When Ru₄Ca₃SrP₄ (#107) is calculated with r2SCAN+SOC (remark: doubtful: it includes the strain energy of another functional's geometry), the formation energy referenced to the P4/nmm phases of SrRuP and CaRuP is -2.669 meV atom⁻¹.
When VWN (#156) is calculated with MACE-MPA-0 (machine-learned potential), the E_form is -0.48 eV per atom.
When Cr₂CdAcO₈ (#119) is calculated with r2SCAN+U, the net spin moment is 0.00 μB/atom.
We ran DFT-r2SCAN on NbTiN₂ (#123) and found that its electronic DOS at the Fermi energy is 0.44 per eV per atom.
We ran DFT-r2SCAN on LaNbGa (P4/nmm) and found that its bulk modulus B is 48 GPa.
When Al₉Ca₅ (#166) is calculated with DFT-r2SCAN, the net spin moment is 0.00 μB/atom.
When brownmillerite In₂Sr₂O₅ (temperature: 300 K) is calculated with DFT-r2SCAN, the size of cubic forces relative to harmonic forces in per cent for classical thermal motion is 19, the percent 4-phonon contribution to τ⁻¹ of heat-carrying phonons is 8 and the Wigner coherence term as a percentage of total κ_L is 19.
We ran PET-OMat-S+D3(BJ) (machine-learned potential) on In₄NSbPAs (#8) ([010] axis strained uniaxially by -0.75%) and found that its lowest zone-center optical phonon frequency (negative if imaginary) is 35.02 cm^-1.
When Cu₂TbAg₆K₅F₃₂ (#5) is calculated with DFT-HSE06 (remark: 4f levels left out), the computed E_g^dir is 3.71 eV.
When a vacancy on the hafnium sublattice (V_Hf) in c-Hf₃N₄ is calculated with r2SCAN with HSE06 band edges, the E_ZPL (electron capture, initial charge +2) is 1.29 eV, the relaxation energy E_rel (electron capture, initial charge +2) is 0.49 eV, the mean phonon energy ħω for electron capture at q = +2 is 86 meV, the lower-bound Huang-Rhys factor for capture of an electron by the defect with charge +2 is 5.7, the classical ΔE_b for nonradiative electron capture at charge +2 is 0.33 eV and the emission peak energy for radiative electron capture in charge state +2 is 0.80 eV.
Measurements on unstrained SiO2 (C2/c) find a volume of 12.67 Å³/atom (298 K, diffraction). When moganite (SiO₂) ([100] axis strained uniaxially by +3%) is calculated with non-SCC DFTB (tight binding), the cell volume per atom is 13.0 Å³ per atom.
We ran PET-OMAD-S (machine-learned potential) on TiNb2N3 (Cm) and found that its lowest zone-center optical phonon frequency (negative if imaginary) is 217.2 cm^-1.
When AlCa₃Na₃Sb₄ (#186) is calculated with r2SCAN+rVV10, the G is 18.0 GPa, the tensile modulus is 45.9 GPa, the Poisson ratio is 0.27, the mass density is 3.58 g/cm³, the incompressibility K is 33.4 GPa and the universal elastic anisotropy index is 0.05.
When GaNi₂Tb₆ (#71) is calculated with DFT-r2SCAN, the color coordinate L* is 79, the a* is 2, the yellowness (b*) is 4 and the colour coordinate C* (CIELAB) is 4.
We ran r2SCAN+rVV10 on FeCoRb₂S₄ (#70) (temperature: 300 K) (remark: These force constants put the top of the spectrum at 394 cm⁻¹, where frozen waves give 440, so the fit is doubtful) and found that its median velocity of phonons carrying heat along the worst-conducting direction is 1.2 km s⁻¹ and its median lifetime of the phonons responsible for heat conduction along the hardest heat-flow direction is 6.6 ps.
When NdAlGe (I41md) is calculated with r2SCAN+D3, the E_form is -0.79 eV per atom.
When Ba6Zn6ZrS14 (I4/mcm) is calculated with r2SCAN+rVV10, the mean Bader atomic volume of barium is 26.6 Å^3, the mean Bader atomic volume of zinc is 12.3 Å^3, the mean Bader atomic volume of zirconium is 12.2 Å^3 and the mean Bader atomic volume of sulfur is 29.1 Å^3.
We ran r2SCAN with HSE06 band edges on an oxygen-for-phosphorus substitution (O_P) in Be₂Si₂As₃P (#5) and found that its emission FWHM at room temperature for electron capture in charge state +1 is 0.32 eV.
When a (1 1 0) slab of Ga₂BaSi₂O₈ (#15) (O termination above Si, from the bulk band edges) is calculated with DFT-r2SCAN, the surface EA is 2.91 eV.
We ran r2SCAN with HSE06 band edges on a lithium-for-calcium substitution (Li_Ca) in TiSc₂CaO₆ (#146) (at the allowed chemical potentials that minimize its formation energy) and found that its defect formation energy with E_F halfway between the VBM and CBM is -0.37 eV.
We ran DFT-r2SCAN on a (1 1 1) slab of RhW (#51) and found that its electron work function is 4.77 eV.
We ran DFT-r2SCAN on CrNaKO₄ (#156) and found that its in-plane (ab) electron effective mass is 6.7 m0 and its effective mass of electrons along the crystallographic c axis is 19 m0.
When CuNbO3 (P21/c) is calculated with DFT-r2SCAN, the mean on-site interatomic force constant (IFC) for Cu is 84 N/m, the mean on-site interatomic force constant (IFC) for Nb is 390 N/m and the mean on-site interatomic force constant (IFC) for O is 190 N/m.
When the Bi_Y + Y_Bi antisite pair in BiYO₃ (#62) (charge: 0) is calculated with DFT-r2SCAN, the E_f (close antisite pair) is 0.55 eV.